DFT-PBEsol gives GaAl2P3 [I-4m2] a lowest q = 0 optical phonon frequency ν_opt (minus sign if imaginary) of 106.8 cm^-1, a lattice thermal conductivity at 300 K, averaged over x, y and z of 39.37 W/mK, a κL (⊥ c, 300 K) of 43.83 W/mK and an average κL at 300 K (isotopically pure) of 40.18 W/mK.
DFT-PBEsol gives wurtzite CdS [P63mc] (-0.5% uniaxial strain along [1-100]) a lowest q = 0 optical phonon frequency ν_opt (minus sign if imaginary) of 43.22 cm^-1, a lattice thermal conductivity at 300 K, averaged over x, y and z of 13.66 W/mK, a κL (⊥ c, 300 K) of 13.44 W/mK, a c-axis κ_lat at 300 K of 14.12 W/mK and an average κL at 300 K (isotopically pure) of 14.39 W/mK. Measurements on unstrained CdS (P63mc) find a thermal conductivity of 20 W/(m K) (283 K, handbook value) and a thermal conductivity of 20 W/(m K) (along c, 300 K). Measurements on unstrained CdS (greenockite, P63mc) find a thermal conductivity of 14 W/(m K) (in the basal plane).
DFT-PBEsol gives HfNb4 [C2/m] a lowest q = 0 optical phonon frequency ν_opt (minus sign if imaginary) of 60.79 cm^-1.
DFT-r2SCAN predicts that Ga4PAs3 [P3m1] has a lowest q = 0 optical phonon frequency ν_opt (minus sign if imaginary) of 53.34 cm^-1, a lattice thermal conductivity at 300 K, averaged over x, y and z of 34.30 W/mK, a κL (⊥ c, 300 K) of 36.96 W/mK and an average κL at 300 K (isotopically pure) of 35.12 W/mK.